Computed values

Cs₂CdSnF₆ [#123] by DFT (r2SCAN) -> effective hole mass parallel to the ab plane 0.31 m₀, hole mass parallel to the c-axis 5.7 m₀
Ta₄NiAl [#124] by DFT (r2SCAN) -> unscreened free-electron (Drude) plasma energy 2.30 eV, lowest bare plasma energy over all polarisations 2.01 eV, position of the lowest plasmon resonance 19.52 eV, solar energy absorption of an opaque layer 42 %, luminous transmittance of a 10 nm thick film 20 %, bandwidth of hyperbolic dispersion 0.00 eV
CoGa₂Al₆ [#189] by DFT (r2SCAN) -> electronic DOS in a window of about ±0.2 eV centered on the Fermi energy 0.289 states/eV per atom
Li₂Sn(OH)₆·2H₂O [#14] by r2SCAN+rVV10 and r2SCAN -> electron Fröhlich coupling constant 2.13, conduction-band polaron binding energy 177 meV, effective mass of the electron polaron 0.78 m₀, Frohlich coupling strength for holes 9.18, average LO phonon energy 81 meV
Nd₂PdPb [#14] by DFT (r2SCAN) -> cell volume per atom 27.7 A^3/atom
Y₄RuIr₃ [#123] by DFT (r2SCAN) (remark: metallic, and in good metals electrons carry most of the heat) -> Pugh's ductility index (B/G) 2.80, longitudinal elastic wave velocity (vl) 4.29 km s⁻¹, transverse acoustic velocity 2.11 km s⁻¹, mean sound velocity vm 2.37 km s⁻¹, Debye temperature θD 261 K, lower limit of lattice thermal conductivity 0.65 W/m-K
AgAlSnS₄ [#74] by r2SCAN+rVV10 -> density 4.44 g/cm^3, energy relative to the most stable decomposition products 6 meV/atom, E_coh 3.97 eV/atom
Zn₂Sn₂AsP₃(201̄) slab [#5], a half-occupied layer of As termination above Sn, from the bulk band edges by DFT (r2SCAN) -> VBM depth below vacuum 4.84 eV
K5Nb(CN)8 [I-4] by hybrid DFT (HSE06) -> electronic dielectric constant 2.78, refractive index (RI) 1.67, birefringence magnitude 0.037, R (below Eg) 0.063, αel 34.2 Å³ per formula unit
Y₄GaAl₁₂ [#229] by DFT (r2SCAN) -> nearest-neighbour spacing d(Al–Al) 2.72 Å, Ga–Al nearest-neighbor distance 2.72 Å, Y–Al nearest-neighbor distance 3.08 Å
ordered Zr₁.₅Ti₀.₅N [#38] by hybrid DFT (HSE06) -> bulk modulus K 196 GPa
Nb8Pd [Fmmm] by DFT (r2SCAN) -> modulus of rigidity (G) 51.8 GPa, modulus of elasticity in tension 142 GPa, Poisson's ratio (μ) 0.37, density 8.90 g/cm^3, bulk modulus (K) 183 GPa, Ranganathan–Ostoja-Starzewski anisotropy index 0.29
CsAg₅Te₃ [#136] by r2SCAN+rVV10 -> calculated energy gap 0.17 eV
Mg₂PdO₄ [#65], temp. 300 K by DFT (r2SCAN) -> median speed of the phonons responsible for heat conduction along the easiest heat-flow direction 3.9 km s⁻¹, median lifetime of heat-carrying phonons along the direction of highest thermal conductivity 7.2 ps
SrSn₃S₄ [#6] by r2SCAN+rVV10 and r2SCAN -> C46 0.4 GPa
VMoO₅ [#85] by BEEF-vdW -> spin moment of vanadium 0.57 Bohr magnetons; vs expt.: ordered moment = 0.41 μB (for V, 2 K, neutron powder diffraction)
C₆H₆N₂O₈U [#7] by r2SCAN+rVV10 -> spacing of the two lowest CBs 0.00 eV, valence-band hole effective mass 13 m₀, hole DOS mass mdh 9.2 m₀, 300 K effective density of valence-band states NV 7e+20 cm⁻³, splitting of the top two valence bands 0.00 eV
Cs2UO2Cl4 [C2/m], +1.5% biaxial strain in the (001) plane by DFT (PBEsol) -> cell volume per atom 29.1 A^3/atom; vs expt.: unstrained Cs2UO2Cl4 (C2/m): volume = 29.24 Å³/atom (diffraction)
Mo₂N(001)/BeO₂H₂(011) by r2SCAN+rVV10 (remark: this method failed a lab check: work of separation) -> W_sep 0.798 J/m^2
Zr₄NiCu [#65] by DFT (r2SCAN) -> Drude plasma energy ħΩ_p 3.30 eV, root-mean-square Fermi velocity 3.78 ×10⁵ m/s, ρλ 18.4 ×10⁻¹⁶ Ω m², minimum plasma frequency 3.18 eV, Drude plasma energy (maximum over directions) 3.40 eV, product of bulk resistivity and mean free path (ρ0λ) along the optimal axis 17.6 ×10⁻¹⁶ Ω m²
Sc₈FeCu₂ [#12] by PBEsol+DMFT -> calculated energy gap 0.00 eV
Sr₈Sb₅I [#82] by r2SCAN+rVV10 -> splitting of the top two valence bands 0.00 eV
La₂In₃Al₂ [#12] by DFT (r2SCAN) -> modulus of rigidity (G) 35.8 GPa, modulus of elasticity in tension 89.5 GPa, Poisson's ratio (μ) 0.25, density 6.20 g/cm^3, bulk modulus (K) 58.6 GPa, Ranganathan–Ostoja-Starzewski anisotropy index 0.44
CuAg₈In₂ [#12] by DFT (r2SCAN) -> small-sphere absorption in water over the 400–700 nm range 20 μm²/μm³, small-sphere absorption in water over the 700–1350 nm range 1.6 μm²/μm³